With PBEsol+DMFT, we obtain for ZnCuPd3 in Cmcm an electronic specific heat coefficient of 4.425 mJ/(mol K²). With PBEsol+DMFT, we obtain for Cr4N in Pm-3m an electronic specific heat coefficient of 31.550 mJ/(mol K²). Calculations on a (10-10)-oriented surface of Rh2Cr in P6_3/mmc (slab thickness = 4.6 Å) with PBEsol+DMFT yield an electronic specific heat coefficient of 15.453 mJ/(mol K²). With PBEsol+DMFT, we obtain for CaNiAsN in P4/nmm an electronic specific heat coefficient of 3.300 mJ/(mol K²). With PBEsol+DMFT, we obtain for Al3CuRu in I4mm an electronic specific heat coefficient of 3.195 mJ/(mol K²). With PBEsol+DMFT, we obtain for MnGe in P2_13 an electronic specific heat coefficient of 20.50 mJ/(mol K²). Experiment gives it a Sommerfeld coefficient of 16 mJ/(mol K²). Calculations on Al3Mn4Cr2 in P-3m1 with PBEsol+DMFT yield an electronic specific heat coefficient of 16.767 mJ/(mol K²). With PBEsol+DMFT, we obtain for PdSe2F in C222_1 (uniaxially strained by +3% along [100], zero transverse strain) an electronic specific heat coefficient of 4.548 mJ/(mol K²). Calculations on InPd2Li in Fm-3m with PBEsol+DMFT yield an electronic specific heat coefficient of 3.272 mJ/(mol K²). With PBEsol+DMFT, we obtain for Fe4V3 in I4/mmm (biaxial ε_∥ = -1%, (001) plane) an electronic specific heat coefficient of 89.32 mJ/(mol K²). With PBEsol+DMFT, we obtain for a (1 1 0)-oriented surface of Au5Ti3 in P4/mmm (slab thickness = 7.2 Å) an electronic specific heat coefficient of 55.888 mJ/(mol K²). Calculations on Cr2Co5NiS8 in I-4m2 with PBEsol+DMFT yield an electronic specific heat coefficient of 56.32 mJ/(mol K²). Calculations on Ca3Cu2O5 in Immm with PBEsol+DMFT yield an electronic specific heat coefficient of 27.87 mJ/(mol K²). With PBEsol+DMFT, we obtain for CrTaHf in Imma an electronic specific heat coefficient of 8.226 mJ/(mol K²). With PBEsol+DMFT, we obtain for SnCoAu2 in F-43m an electronic specific heat coefficient of 123.40 mJ/(mol K²). Calculations on IrCo7 in P4/mmm with PBEsol+DMFT yield an electronic specific heat coefficient of 280.88 mJ/(mol K²). With PBEsol+DMFT, we obtain for CuAuNi2N in P4/mmm an electronic specific heat coefficient of 12.525 mJ/(mol K²). With PBEsol+DMFT, we obtain for LiCo2SbSe4 in I-42m an electronic specific heat coefficient of 40.720 mJ/(mol K²). With PBEsol+DMFT, we obtain for Mo2P3 in P-6m2 an electronic specific heat coefficient of 2.845 mJ/(mol K²). Calculations on Cu2NiSr in R-3m with PBEsol+DMFT yield an electronic specific heat coefficient of 5.532 mJ/(mol K²). With PBEsol+DMFT, we obtain for Ti3Zr3Ge2As in P-62m (biaxial ε_∥ = -1%, (0001) plane) an electronic specific heat coefficient of 7.641 mJ/(mol K²). With PBEsol+DMFT, we obtain for Zn2V3 in I4/mmm an electronic specific heat coefficient of 12.565 mJ/(mol K²). Calculations on Co9B2Ge4 in I-42m (+4.5% strain applied along the [001] axis) with PBEsol+DMFT yield an electronic specific heat coefficient of 65.30 mJ/(mol K²). With PBEsol+DMFT, we obtain for V2Te in I4/mmm an electronic specific heat coefficient of 12.024 mJ/(mol K²).